Calculated properties

Hole transport in monoclinic CuAuTeSe3 [P21/m, #11] was studied in r2SCAN with spin–orbit coupling (remark: The undoped crystal's own electrons and holes change the coefficient by 10 μV/K or more up to 10¹⁹ per cm³ at 300 K, up to 10²⁰ at 600 K and up to 10²⁰ at 900 K, and the second set's often at heavier doping and lower temperature too. Those values, of which some even have their sign reversed, hang on the gap, and on giving electrons and holes the same relaxation time. r2SCAN usually makes a gap too narrow. HSE06 gives these bands a gap of 0.37 eV), where its thermoelectric power at room temperature and a carrier density of 1e+18 cm⁻³ equals 22 uV/K, its thermoelectric power at room temperature and a carrier density of 1e+19 cm⁻³ equals 143 uV/K and its thermoelectric power at room temperature and a carrier density of 1e+20 cm⁻³ equals 90 uV/K.
Within PBEsol+DMFT, TiAl3-type Pd3In [I4/mmm, #139] is found to have a largest long-lived d-shell local moment in the paramagnetic state of 0.020 Bohr magnetons, a maximum short-time (τ = 0) d-shell moment of 0.684 Bohr magnetons and a quasi-particle mass in units of the bare band mass of 1.041.
Within Boltzmann equation in r2SCAN, orthorhombic Ba2IrO5 (barium iridium oxide) [Pnma, #62] is found to have a fractional contribution of intermode tunnelling to κ_ph at room temperature from the phonon Boltzmann equation in r2SCAN of 18.84 % and a mean fractional phonon linewidth ⟨Γ/ω⟩ at room temperature from r²SCAN of 2.9 %.
orthorhombic Tl3PaTe4 (thallium protactinium telluride) [Cmmm, #65] was studied in r2SCAN+rVV10, where its a-axis electron effective mass equals 4.1 m_e, its electron effective mass m_e* along the c direction equals 5.0 m_e and its electron m* (∥ b) equals 25 m_e.
Within r2SCAN, a (11-20)-oriented rhombohedral intermetallic Cu3Al4 surface [R-3m, #166] (4.2 Å film) is found to have an E_surf of 1.34 J m-2.
Within r2SCAN, ZrBi [Cmcm] is found to have a cell volume per atom of 25.4 Å³ per atom. When ZrBi (Cmcm) is measured, the volume is 24.80 Å³/atom (293 K, diffraction).
NiSnF6 [R-3] (-3% uniaxial strain along [0001]) was studied in PBEsol, where its lowest optical-branch frequency at the BZ center (negative for an imaginary mode) equals 122.4 cm⁻¹.
orthorhombic intermetallic Co2Ni3Pt3 [Immm, #71] was studied in r2SCAN, where its Drude plasma frequency equals 5.47 eV, its rms band velocity at the Fermi level equals 4.12 ×10⁵ m/s, its figure of merit ρ_0λ equals 8.30 ×10⁻¹⁶ Ω m², its lowest plasma frequency ω_p equals 5.08 eV, its largest principal value of ω_p equals 5.79 eV and its ρλ along the most favorable axis equals 7.49 ×10⁻¹⁶ Ω m².
Within r2SCAN, tetragonal Sr2SnGe2 (strontium tin germanide) [P4/mbm, #127] is found to have a Drude plasma frequency of 3.65 eV, an rms band velocity at the Fermi level of 5.74 ×10⁵ m/s, a figure of merit ρ_0λ of 22.9 ×10⁻¹⁶ Ω m², a lowest plasma frequency ω_p of 3.07 eV, a largest principal value of ω_p of 3.91 eV and a ρλ along the most favorable axis of 21.8 ×10⁻¹⁶ Ω m².
Within r2SCAN, rhombohedral intermetallic YRh4Ga2Al [R-3m, #166] is found to have an incompressibility of 155 GPa.
Within r2SCAN+rVV10 with HSE06 band edges, a Cl atom occupying a S lattice site (Cl_S) in herzenbergite (SnS) (in the growth that favours it most) (remark: further charges may be stable) is found to have a formation energy with the Fermi level at midgap of 0.39 eV.
tetragonal intermetallic YMg4Rh5 [P4/mmm, #123] was studied in r2SCAN, where its ratio of absorption cross-section to particle volume for a small sphere suspended in water at wavelengths of 400 to 700 nm equals 24 μm²/μm³ and its ratio of absorption cross-section to particle volume for a small sphere suspended in water at wavelengths of 700 to 1350 nm equals 5.9 μm²/μm³.
A dilute Sc atom occupying a W lattice site (Sc_W) in hexagonal W2N (tungsten nitride) [P63/mmc, #194] was studied in r2SCAN, where its solution energy E_sol at solute saturation equals 2.46 eV, its ΔV on adding the solute equals 2.8 Å³ per solute atom and its binding energy E_b of the most strongly bound adjacent solute–vacancy pair equals 0.22 eV.
Within r2SCAN+rVV10, monoclinic Lu(OH)2Cl [P21/m, #11] is found to have a r.m.s. amplitude of vibration of hydrogen parallel to the a axis at 298 K of 0.163 Å, a root-mean-square displacement of hydrogen atoms along b at 298 K of 0.181 Å, a √⟨u_c²⟩ of H at 298 K of 0.123 Å, a r.m.s. amplitude of vibration of chlorine parallel to the a axis at 298 K of 0.111 Å, a root-mean-square displacement of chlorine atoms along b at 298 K of 0.097 Å and a √⟨u_c²⟩ of Cl at 298 K of 0.094 Å.
Within r2SCAN+rVV10, the HfSi2(001) (Cmcm)/ZrSi2(001) (Cmcm) interface, lattice match 4 is found to have a work of interfacial separation of 3.64 J m-2, a closest atomic contact across the interface of 2.38 Å and a CPD of 0.0710 eV.
trigonal HgInSeCl [P3m1, #156] was studied in r2SCAN+rVV10, where its EFG V_zz (In) equals -8.00 ×10²¹ V/m², its η of the EFG at In equals 0.00, its In NQCC (absolute value) equals 149 MHz, its highest In NQR frequency equals 24.9 MHz, its EFG V_zz (Se) equals -7.71 ×10²¹ V/m² and its η of the EFG at Se equals 0.00.